Simulation summary

ScCo3B2 (P6/mmm) by GGA-PBEsol → ρ 6.789 g/cm^3, ⟨dNN⟩ 2.154 angstrom, unit-cell parameter a 4.840 angstrom, unit-cell parameter c 2.935 angstrom, mean interatomic distance between cobalt and its 4 nearest neighbouring atoms 2.026 angstrom; vs lab value: a = 4.889, c = 2.977 Å (diffraction)
Fe4Sb (I4/mmm) by r²SCAN → ρ 8.19 g/cm^3, decomposition energy (negative if stable) 179 meV per atom, energy of cohesion 4.06 eV per atom, density of states at the Fermi level 0.40 per eV per atom
Np2Pt2Sn (P4/mbm) by GGA-PBEsol → ρ 15.35 g/cm^3, ⟨dNN⟩ 2.839 angstrom, unit-cell parameter a 7.623 angstrom, unit-cell parameter c 3.660 angstrom, avg. NN distance at the Sn site (4 neighbors) 2.990 angstrom
Cu16MnMo7O32 (P1) by r²SCAN → ρ 5.21 g/cm^3, decomposition energy (negative if stable) 67 meV per atom, energy of cohesion 4.83 eV per atom
Li2MgSnS4 (Pmn21) by r²SCAN → ρ 2.66 g/cm^3, decomposition energy (negative if stable) -12 meV per atom, energy of cohesion 3.71 eV per atom
Li9Ag4 (Fmm2) by r²SCAN → ρ 3.73 g/cm^3, decomposition energy (negative if stable) 7 meV per atom, energy of cohesion 2.10 eV per atom, density of states at the Fermi level 0.30 per eV per atom
Cu2HgSnS4 (I-42m) by r2SCAN+rVV10 → ρ 5.67 g/cm^3, decomposition energy (negative if stable) 10 meV per atom, energy of cohesion 3.48 eV per atom, density of states at the Fermi level 0.00 per eV per atom; vs lab value: density = 5.66 g/cm³ (tetragonal, from X-ray cell)
NbCo3P2 (Pm) by r2SCAN+rVV10 → ρ 7.90 g/cm^3, decomposition energy (negative if stable) -9 meV per atom, energy of cohesion 5.52 eV per atom, density of states at the Fermi level 0.30 per eV per atom
Al2BiSb (I-42d) by optB86b-vdW → ρ 5.15 g/cm^3
Cr4Te5 (I4/m) by r²SCAN → ρ 6.22 g/cm^3, decomposition energy (negative if stable) 80 meV per atom, energy of cohesion 3.18 eV per atom, density of states at the Fermi level 0.40 per eV per atom
SbTe5 (P2/m) by r2SCAN+rVV10 → ρ 6.64 g/cm^3
MnAl2 (I4/mmm), no spin by r²SCAN → ρ 4.66 g/cm^3, energy of cohesion 3.53 eV per atom, density of states at the Fermi level 2.236 per eV per atom
Th2PO2 (P-3m1) by r²SCAN → ρ 9.19 g/cm^3, decomposition energy (negative if stable) 116 meV per atom, energy of cohesion 7.29 eV per atom, density of states at the Fermi level 0.38 per eV per atom
Mg2Mn2S3Se (R3m) by HSE06 (remark: not the ground state) → ρ 2.945 g/cm^3, ⟨dNN⟩ 2.457 angstrom, unit-cell parameter a 4.054 angstrom, unit-cell parameter c 39.66 angstrom, avg. NN distance at the Mn site (4 neighbors) 2.487 angstrom
Ba2Sn3S8 (C2/m) by r2SCAN+rVV10 → ρ 4.14 g/cm^3
amorphous Ge31Se44Te25 by r2SCAN+rVV10 (remark: a learned potential made the glass) → mass density 4.651 g/cm^3, Young's modulus (Y) 17.823 GPa, average coordination number Z 2.633, average bond distance 2.482 angstrom, energy of formation ΔEf -0.102 eV per atom